Computed values

- Cs3AgC4 in I-4m2, #119: PBEsol calculated minimum vertical gap between the valence and conduction bands 2.46 eV
- potassium iodate (KIO3) in P1, #1: r2SCAN, of the electrons alone, at long wavelengths refractive index n 1.787, birefringence δ 0.047 [expt.: KIO3 (triclinic, P1): refractive index = 1.828 (single crystal, at 500 nm, middle principal value)]
- WTiC in I-4m2, on the lattice of WMoC: PBEsol mean density of states in a window of roughly ±0.2 eV centred on EF 0.527 states/eV per atom
- ordered PbTe0.25Se0.75 in Pm-3m, #221: PBEsol arithmetic mean of the Voigt and Reuss shear moduli 28.31 GPa, Young's modulus E in the Hill approximation 71.65 GPa, maximum phonon frequency at Γ (simulation cell) 105.0 cm^-1, ΔH_mix relative to PbSe (Fm-3m) and PbTe (Fm-3m) 26.55 meV atom⁻¹, Poisson's ratio νH in the Hill approximation 0.266, speed of sound (longitudinal, polycrystalline) 3.265 km/s
- CaZn(SeCN)4 in I-4: r2SCAN high-frequency relative permittivity 3.23, min. optical phonon freq. (Γ point) 36 cm^-1, maximum phonon frequency ω_max at Γ (with NAC) 2174 cm^-1
- rutile tin(IV) oxide: MACE-MPA-0 (machine-learned potential) average volume per atom 13 Å^3/atom [expt.: volume = 11.92 Å³/atom (diffraction)]
- Ni(OH)F in Pmn21, #31: r2SCAN+U largest altermagnetic splitting between spin-up and spin-down bands 0.22 eV, average altermagnetic spin splitting 0.033 eV, energy of the lowest non-altermagnetic order relative to the lowest altermagnetic order 7.8 meV per magnetic atom
- B2 RuAl in Pm-3m: PBEsol electron-phonon resistivity at 300 K 7 micro-ohm cm [expt.: resistivity = 14.3 μΩ cm (polycrystal, 300 K, van der Pauw)]
- TiWRuIr in P4mm, #99: MACE-MPA-0 (machine-learned potential) arithmetic mean of the Voigt and Reuss shear moduli 56.33 GPa, Young's modulus E in the Hill approximation 155.5 GPa, C11 224.6 GPa, C12 199.4 GPa, C13 209.9 GPa, C33 313.1 GPa
- KLaHg2Se4 in P-3m1, #164: r2SCAN+rVV10 enthalpy of formation -1.1 eV/atom
- cubic boron monoarsenide in F-43m, #216, biaxially strained by +1.2% in the (110) plane: LDA average volume per atom 14 Å^3/atom [expt.: unstrained BAs (F-43m): volume = 13.63 Å³/atom (diffraction)]
- Tl2Si4O9 in P63/m, #176: r2SCAN electron DOS mass 1.25 m_e, effective electron mass mn* in the direction of lowest mass 0.33 m_e, m*e along the heaviest axis 2.18 m_e, vertical energy gap from the conduction band edge to the next band up 0.98 eV, hole DOS mass 2.82 m_e, minimum eigenvalue of the hole effective-mass tensor 1.25 m_e
- L12 Pt3Pb: r2SCANh density ρ 19.38 g/cc
- rhenium ditelluride (ReTe2) in P-1, #2: rev-vdW-DF2 net magnetization 0.0 μB/atom
- RbTiF5 in Pmmn, #59: r2SCAN energy above the lowest-energy combination of other phases 47 meV atom⁻¹
- AlSb containing 10^20.4 Hg atoms/cm³, grown at 900 °C and anion richness 0.95 (0 = anion-poor, 1 = anion-rich): HSE (33% exact exchange) defect energies in mass action (remark: in holes, at the solubility limit) common logarithm of the doping limit per cubic centimetre 19.70
- LISe (LiInSe2) in Pna21, #33, biaxially strained by -2% in the (010) plane: PBEsol total (electronic + ionic) dielectric constant 9 [expt.: unstrained LiInSe2 (orthorhombic, Pna21): static permittivity = 8.5]
- Ba3FeN3 in P63/m, #176, double counting: following, kelvin: 600: PBEsol+DMFT at 600 K magnetic-ion contribution to the states at the poorer edge of the DMFT gap (0 if there is no gap or a wide band sets it) 0.0 %
- titanium monosulphide (TiS) in P-6m2, #187, (11-20) surface plane, film 8.2 angstroms in thickness: optB88-vdW WF 4.0 eV
- paraelectric antimony sulphoiodide: r2SCAN+D4 net magnetization 0.0 μB/atom
- purple plague (AuAl2) in Fm-3m: PBEsol enthalpy of formation -0.5 eV/atom [expt.: formation enthalpy = -30.2 kcal/mol (298 K)]
- dicobalt phosphide (Co2P) in Fm-3m, #225: SevenNet-0 (machine-learned potential) softest optical mode frequency at q = 0 (negative if unstable) 212.4 cm^-1
- ScHfCN in P4/nmm, #129: r2SCAN density ρ 8.64 g/cc, cohesive energy per atom 7.30 eV/atom, electronic density of states at the Fermi level N(EF) 0.075 per eV per atom
- TiAgCuRu in P4mm: PBEsol compression modulus 170 GPa